formula & symmetry & case & theory & remark & result & measured \\
\hline
ZrMoTi$_{2}$Si$_{4}$ & Pm, #6 & - & HISS & - & average DOS within approximately ±0.2 eV of the Fermi level 0.350 states/eV per atom & - \\
CaCdPH & P63mc & - & PBEsol & - & directionally averaged hole effective mass (harmonic mean) 0.573 m_0; arithmetic mean of the Voigt and Reuss shear moduli 37.75 GPa; aggregate Young's modulus Y (VRH) 92.56 GPa; single-crystal elastic constant C11 116.0 GPa; single-crystal elastic constant C12 36.78 GPa & - \\
Ti$_{2}$MoGa$_{3}$ & Cmmm, #65 & - & r2SCAN & - & resistivity × MFP, worst axis 34.0 ×10⁻¹⁶ Ω m² & - \\
Cs$_{2}$HgSn$_{3}$Se$_{8}$ & P2$_{1}$2$_{1}$2$_{1}$, #19 & - & rVV10 & - & calculated energy band gap 0.67 eV & band gap = 1.96 eV (orthorhombic) \\
Sc$_{2}$NiAs & Amm2, #38 & (010) facet, 3.7 Å film & BEEF-vdW & - & average DOS within approximately ±0.2 eV of the Fermi level 1.169 states/eV per atom & - \\
InSnTe & R-3m & holes & HSE06+SOC & - & maximum S²σ/τ at room temperature for abs(S) ≥ 100 μV/K 3.8 ×10¹⁰ W/(m K² s) & - \\
Rh$_{2}$Ir$_{3}$Pt$_{3}$ & C222, #21 & - & MACE-MPA-0 (machine-learned potential) & - & heat of formation 0.02 eV atom⁻¹ & - \\
Ni$_{7}$Pt$_{5}$ & C2/m, #12 & - & r2SCAN & - & calculated band gap including spin-orbit coupling 0.00 eV & - \\
RuP3 & P-1 & - & r2SCAN+SOC & The undoped crystal's own electrons and holes change the coefficient by 10 μV/K or more up to 10¹⁸ per cm³ at 900 K, and the second set's often at heavier doping and lower temperature too. Those values hang on the gap, and on giving electrons and holes the same relaxation time. r2SCAN usually makes a gap too narrow. HSE06 gives these bands a gap of 1.91 eV & intrinsic charge-carrier density (n$_{i}$, 600 K) 2.7e+15 per cm³; intrinsic charge-carrier density (n$_{i}$, 900 K) 2.7e+17 per cm³ & - \\
Ag$_{4}$InAl$_{2}$ & P3m1, #156 & - & r2SCAN & - & average net Bader charge per Ag atom -0.46 e; average net Bader charge per In atom 0.15 e; average net Bader charge per Al atom 0.85 e & - \\
BaLa$_{2}$ZnO$_{5}$ & I4/mcm, #140 & - & HSE06 & - & calculated minimum direct energy gap 4.93 eV & - \\
EuPtAs & I4$_{1}$md, #109 & (112) facet, As-terminated, with Eu beneath & r2SCAN & - & WF 3.88 eV & - \\
Rb$_{2}$Ba$_{2}$NpO$_{6}$ & C2/m, #12 & - & r2SCAN & - & magnetic moment per atom 0.09 μ_B/atom & - \\
Ni2PtAl & I-4m2 & - & r2SCAN & - & spectral width of the indefinite-permittivity range 0.00 eV; interband ε$_{2}$ averaged over 800–2500 nm 34 & - \\
Ti$_{5}$VGa$_{3}$ & P6$_{3}$/mcm, #193 & - & r2SCAN & - & resistivity × MFP, worst axis 55.7 ×10⁻¹⁶ Ω m²; transport spin polarisation -26 % & - \\
AcRhPuO6 & P312 & - & r2SCAN & - & Pu spin moment magnitude (with SOC) 2.00 μB; total m$_{s}$ (with SOC) 1.90 μB per formula unit & - \\
LaYMg$_{4}$ & F$\bar{4}$3m, #216 & - & anisotropic Eliashberg theory in r2SCAN & - & T$_{c}$ (anisotropic Eliashberg, r2SCAN) 3.7 K & - \\
P4/mmm K2PtCl4(100) on P-3m1 Ge2As2Te5(0001) & - & - & r2SCAN+rVV10 & - & work of separation W$_{sep}$ 0.177 J m⁻²; minimum atom–atom distance between film and substrate 3.44 angstrom; interfacial dipole energy -0.789 eV & - \\
Li$_{2}$Nb$_{4}$O$_{11}$ & C2/m, #12 & - & r2SCAN+rVV10 shifted to the HSE06 gap & - & direct optical absorption onset E$_{onset}$ at 1 μm⁻¹ 4.33 eV; calculated absorption onset energy minus bandgap 0.14 eV; direct optical absorption onset E$_{onset}$ at 10 μm⁻¹ 5.09 eV; optical absorption coefficient for vertical transitions at a wavelength of 589 nm 0.00 per μm; ideal PCE at 0.5 μm absorber thickness (direct transitions only) 0.0 % & - \\
C49-titanium disilicide & - & - & WC & doubtful: it includes the strain energy of another functional's geometry & heat of formation -0.64 eV atom⁻¹ & TiSi2 (Fddd): formation enthalpy = -160 kJ/mol (mass spectrometry) \\
Bi$_{2}$AuPuO$_{8}$ & P$\bar{1}$, #2 & - & HSE06 & - & calculated minimum direct energy gap 2.30 eV & - \\
Rb$_{3}$RhF$_{6}$ & P$\bar{1}$, #2 & - & HSE06 & - & calculated largest spacing between adjacent energy levels near the Fermi level 4.719 eV; calculated E$_{gap}$ (HOMO-LUMO) 4.719 eV & - \\
SrAuIn$_{3}$ & I4mm, #107 & - & r2SCAN & - & L* (CIELAB colour) 81; CIELAB a* 5; CIELAB yellow-blue coordinate b* -2; colour coordinate C* (CIELAB) 5 & - \\
Sr$_{3}$Ti$_{2}$O$_{7}$ (001) (I4/mmm)/tungsten diselenide (0001) (P6$_{3}$/mmc) heterojunction & - & - & r2SCAN+rVV10 with HSE06 band edges & - & barrier height for holes going from the film to the substrate -0.13 eV; barrier height for electrons going from the substrate to the film 1.91 eV & - \\
Cr$_{2}$(PO$_{4}$)Br & P2$_{1}$/c, #14 & - & r2SCAN+U & - & d ln M/d ln V 0.07; bulk modulus 64.7 GPa & - \\
Co$_{2}$Mn$_{3}$ & C2/m, #12 & - & AM05 & not the ground state; doubtful: it includes the strain energy of another functional's geometry & heat of formation 0.00 eV atom⁻¹ & - \\
BaTaNO$_{2}$ & Imma, #74 & - & PBEsol & - & average electron effective mass 0.31 m_0 & - \\
LaAu$_{2}$GaAl & P4/nmm, #129 & - & r2SCAN & - & heat of formation -0.80 eV atom⁻¹ & - \\
BaMgO$_{2}$ & P3$_{1}$21, #152 & - & r2SCAN & - & pressure coefficient of the band gap dE_g/dP 45.1 meV/GPa; calculated derivative of the band gap with respect to ln V -3.90 eV; calculated volume deformation potential of the minimum direct band gap -4.40 eV; bulk modulus 86.4 GPa & - \\
Rh$_{2}$Zn & Cm, #8 & - & r2SCAN & - & Drude plasma frequency 4.58 eV; square root of the mean-square Fermi velocity 3.55 ×10⁵ m/s; ρ$_{0λ}$ product 9.75 ×10⁻¹⁶ Ω m²; smallest intraband plasma frequency 3.05 eV; Drude plasma energy (maximum over directions) 5.97 eV; figure of merit ρλ along the optimal transport axis 6.29 ×10⁻¹⁶ Ω m² & - \\
Ni7GeSb2P2 & I4/mmm & - & r2SCAN & - & Sb 5s PDOS per atom integrated over occupied states 1.8; Sb 5s-band center vs. E$_{F}$ (occupied states) -9.63 eV; Sb 5p PDOS per atom integrated over occupied states 3.3; Sb 5p-band center vs. E$_{F}$ (occupied states) -3.84 eV; P 3p PDOS per atom integrated over occupied states 3.7; P 3p-band center vs. E$_{F}$ (occupied states) -4.33 eV & - \\
Hf2RuAl3 & P63/mmc & - & r2SCAN & - & volume magnetization μ$_{0M}$ 0.046 T; DOS spin polarization at E$_{F}$ 28 % & - \\